Computed values

crystal & space group & case & functional & remark & result & observed \\
\hline
CaBi2F8 & C2/m & - & r2SCAN & - & ΔE$_{hull}$ 73 meV per atom; cohesive energy 4.23 eV/atom; volumetric mass density 6.69 g/cc; formation energy per atom including spin-orbit coupling -2.872 eV/atom & - \\
MgHfN$_2$ & Pnma & holes in the valence band & HSE06 + SOC & - & thermoelectric power (TEP) at 900 K with doping of 1e+18 per cubic centimetre 579 μV K⁻¹; thermoelectric power (TEP) at 900 K with doping of 1e+19 per cubic centimetre 382 μV K⁻¹; thermoelectric power (TEP) at 900 K with doping of 1e+20 per cubic centimetre 196 μV K⁻¹; thermoelectric power (TEP) at 900 K with doping of 1e+21 per cubic centimetre 80 μV K⁻¹ & - \\
BaSr$_2$Sb$_2$ & P-3m1 & - & r²SCAN+rVV10 and r²SCAN & - & mean energy of the longitudinal polar phonons 17 meV & - \\
SbO2 & Pna21 & - & HSEsol & - & lattice parameter along the a axis 5.405 Å; b-axis lattice constant 4.793 Å; c-axis length 11.721 Å & a = 5.444, b = 4.809, c = 11.769 Å (cervantite (orthorhombic), 300 K, powder XRD full-profile refinement, on the paper's own axes) \\
ZnV$_2$O$_4$ & Fd-3m & - & r2SCAN & - & highest magnetic moment on any atom 1.44 μB; magnetization 0.00 T; FM stabilisation energy against the most favourable competing order -42 meV per magnetic atom & ordered moment 0.8 μB (for V) \\
Ca2ScAg3 & P4/mmm & - & GAM & - & average volume per atom 25.5 Å³ per atom & - \\
Ba$_4$As$_2$O & I4mm & - & r²SCAN+rVV10 & - & m$_e$* 0.30 m₀ & - \\
catamarcaite (Cu$_6$GeWS$_8$) & - & (10-11) face, outermost layer 4 S, subsurface Cu$_2$S$_2$, from the bulk band edges & r2SCAN & - & surface electron affinity χ 4.25 eV & - \\
WRhIr$_2$ & Amm2 & - & r2SCAN & - & density of states at the Fermi level 0.59 per eV per atom & - \\
Cr2N & Pbcn & - & HSE06 & - & calculated smallest valence-to-conduction band separation at the same k-point 0.82 eV & - \\
La$_3$YO$_6$ & R-3 & n-type conduction & HSE06 + SOC & - & thermoelectric power (TEP) at 600 K with doping of 1e+18 per cubic centimetre -501 μV K⁻¹; thermoelectric power (TEP) at 600 K with doping of 1e+19 per cubic centimetre -305 μV K⁻¹; thermoelectric power (TEP) at 600 K with doping of 1e+20 per cubic centimetre -130 μV K⁻¹ & - \\
Nb2O3 & R-3 & - & N12-SX & - & calculated band gap E$_g$ 0.69 eV & - \\
Bi2O2ICl & P4mm & - & r²SCAN+rVV10 & - & m$_e$* 0.39 m₀ & - \\
ScWRu$_2$ & Fm-3m & - & r2SCAN & - & bulk modulus B 238 GPa & - \\
LaMn2SiN & Cmcm & (100) surface, 3.8 Å film & N12 & not the ground state & DOS within ~0.2 eV of E$_F$ 0.689 states/eV per atom; maximum site-projected spin moment 1.973 μB & - \\
Zr$_2$ON$_2$ & P1 & - & r2SCAN & - & ΔE$_{hull}$ 0.0 meV per atom; cohesive energy 7.16 eV/atom; volumetric mass density 5.76 g/cc & - \\